First-principles data

compound; symmetry; case; measured; theory; result
La2SnBr2; R-3m; -1% biaxial strain in the (0001) plane; -; HSE06+D3; "lattice parameter along the a axis 4.502 Å; cell length c 30.66 Å; ρ_calc 5.149 g cm⁻³; average nearest-neighbor distance ⟨dNN⟩ 3.118 Å; shortest La–X distance (X in the first shell) 3.102 Å; maximum first-shell La–neighbour separation r_max 3.184 Å"
monoclinic C₅FeO₅; C2/c; pressure: 3 GPa; C5FeO5 (C2/c): a = 11.71, b = 6.8, c = 9.28 Å (X-ray diffraction, on the paper's own axes); r²SCAN+D3(BJ); "lattice parameter along the a axis 10.97 Å; b 6.324 Å; cell length c 8.604 Å; ρ_calc 2.304 g cm⁻³; average nearest-neighbor distance ⟨dNN⟩ 1.198 Å; shortest C–X distance (X in the first shell) 1.138 Å"
orthorhombic CH₃Cl₃Sn; Pnma; -; a = 6.411, b = 9.564, c = 10.637 Å (293 K, diffraction, on the paper's own axes); r²SCAN+D3(BJ); "lattice parameter along the a axis 6.330 Å; b 9.586 Å; cell length c 10.28 Å; ρ_calc 2.558 g cm⁻³; average nearest-neighbor distance ⟨dNN⟩ 1.685 Å; shortest Sn–X distance (X in the first shell) 2.116 Å"